Simulation summary

With DFT (PBEsol), we obtain for trigonal Ag$_{3}$In (P$\bar{3}$m1) a resistivity at 300 K of 5 μΩ cm.

Calculations on CsCl-type LuAg with DFT (PBEsol) yield a resistivity at 300 K of 14 μΩ cm.

With DFT (r2SCAN), we obtain for NaTl-type LiZn (Fd-3m) a resistivity at 300 K of 7 μΩ cm.

Calculations on Ti2AlB (P63/mmc) with DFT (r2SCAN) yield a resistivity at 300 K of 31 μΩ cm.

With DFT (PBEsol), we obtain for tetragonal TiTaNb$_{2}$ (P4mm) (on the lattice of TiTaW2) a resistivity at 300 K of 34 μΩ cm.

Experiment gives HfN (Fm-3m) a resistivity of 33 μΩ cm (fcc). With DFT (PBEsol), we obtain for rocksalt HfN (Fm$\bar{3}$m) a resistivity at 300 K of 11 μΩ cm.

Calculations on tetragonal CaGa$_{2}$Al$_{2}$ (I4/mmm) with DFT (PBEsol) yield a resistivity at 300 K of 22 μΩ cm.

Calculations on tetragonal PbTh$_{2}$ON (I$\bar{4}$m2) with DFT (r2SCAN) yield a resistivity at 300 K of 43 μΩ cm.

As measured, Pt3Sn (Pm-3m) has a resistivity of 162 μΩ cm (film, 60 nm, 295 K, DC transport on a Hall bar). Calculations on L12 Pt$_{3}$Sn (Pm$\bar{3}$m) (at 4 GPa) with DFT (PBEsol) (remark: doubtful) yield a resistivity at 300 K of 52 μΩ cm.

In the lab, Ta (bcc, Im-3m) at ambient pressure shows a resistivity of 12.4 μΩ cm (293 K). Calculations on Ta (Im-3m) (at 1.5 GPa) with DFT (r2SCAN) yield a resistivity at 300 K of 14 μΩ cm.

Measurements on unstrained TiC (Fm-3m) find a resistivity of 60 μΩ cm (298 K). Calculations on cubic TiC (+1.6% biaxial strain in the (001) plane) with DFT (PBEsol) yield a resistivity at 300 K of 14 μΩ cm.

Measurements on Na (Im-3m) find a resistivity of 4.6 μΩ cm (bcc, 293 K). With DFT (PBEsol), we obtain for bcc Na a resistivity at 300 K of 4 μΩ cm.

With DFT (r2SCAN), we obtain for L12 ScAl$_{3}$ (at 10 GPa) a resistivity at 300 K of 5 μΩ cm.

With DFT (r2SCAN), we obtain for hexagonal AlHfC$_{2}$ (P$\bar{6}$m2) a resistivity at 300 K of 32 μΩ cm.

Experimentally, Zn (P63/mmc) has a resistivity of 5.92 μΩ cm (hexagonal, 298 K). With DFT (r2SCAN), we obtain for hexagonal close-packed Zn a resistivity at 300 K of 6 μΩ cm.

With DFT (PBEsol), we obtain for tetragonal BaAl$_{4}$ (I4/mmm) a resistivity at 300 K of 24 μΩ cm.

With DFT (r2SCAN), we obtain for cubic TiWTc$_{2}$ (Fm$\bar{3}$m) a resistivity at 300 K of 8 μΩ cm.

Experiment gives unstrained Li (Im-3m) a resistivity of 8.55 μΩ cm (273 K, conductivity). Calculations on cubic Li (Fm$\bar{3}$m) (+3.6% biaxial strain in the (110) plane, other dimensions held) with DFT (PBEsol) yield a resistivity at 300 K of 9 μΩ cm.

With DFT (r2SCAN), we obtain for Ta2WCN2 (P-6m2) (remark: doubtful) a resistivity at 300 K of 96 μΩ cm.

In experiments on unstrained RuAl (Pm-3m), the resistivity is 14.3 μΩ cm (polycrystal, 300 K, van der Pauw). With DFT (PBEsol), we obtain for CsCl-type RuAl (+1.6% biaxial strain in the (001) plane) a resistivity at 300 K of 7 μΩ cm.

Experimentally, Ti (P63/mmc) at ambient pressure has a resistivity of 42 μΩ cm (293 K, handbook value). With DFT (r2SCAN), we obtain for Ti (P6/mmm) (at 12 GPa) a resistivity at 300 K of 44 μΩ cm.

Calculations on RhAg (P3m1) with DFT (PBEsol) yield a resistivity at 300 K of 13 μΩ cm.

As measured, unstrained Pd (fcc, Fm-3m) has a resistivity of 10.8 μΩ cm (273 K). Calculations on face-centered cubic Pd (+2.25% biaxial strain in the (001) plane, other dimensions held) with DFT (PBEsol) yield a resistivity at 300 K of 10 μΩ cm.

Calculations on hexagonal RbHg$_{3}$ (P6$_{3}$/mmc) with DFT (r2SCAN) yield a resistivity at 300 K of 61 μΩ cm.

In experiments on TiAl (phase not stated), the resistivity is 48.5 μΩ cm (fused sample). Calculations on γ-TiAl (P4/mmm) with DFT (PBEsol) yield a resistivity at 300 K of 20 μΩ cm.

With DFT (r2SCAN), we obtain for hexagonal Ti$_{3}$Co$_{3}$B$_{2}$P (P$\bar{6}$2m) a resistivity at 300 K of 26 μΩ cm.

When NbN (phase not stated) at ambient pressure is measured, the resistivity is 78 μΩ cm. With DFT (PBEsol), we obtain for delta′-NbN (at 12 GPa) a resistivity at 300 K of 13 μΩ cm.

With DFT (PBEsol), we obtain for orthorhombic LaGeBi (Cmcm) a resistivity at 300 K of 16 μΩ cm.

Calculations on CsCl-type NiGa with DFT (r2SCAN) yield a resistivity at 300 K of 10 μΩ cm.

Experimentally, unstrained Ag2F (P-3m1) has a resistivity of 90.9 μΩ cm (in the basal plane, 295 K, conductivity, along metallic layers). With DFT (PBEsol), we obtain for silver subfluoride (Ag$_{2}$F) (P$\bar{3}$m1) (+1% uniaxial strain along [1-100]) a resistivity at 300 K of 14 μΩ cm.

With DFT (r2SCAN), we obtain for cubic ScRh$_{2}$Al (Fm$\bar{3}$m) a resistivity at 300 K of 7 μΩ cm.

With DFT (PBEsol), we obtain for trigonal TaSiC$_{2}$ (P3m1) a resistivity at 300 K of 67 μΩ cm.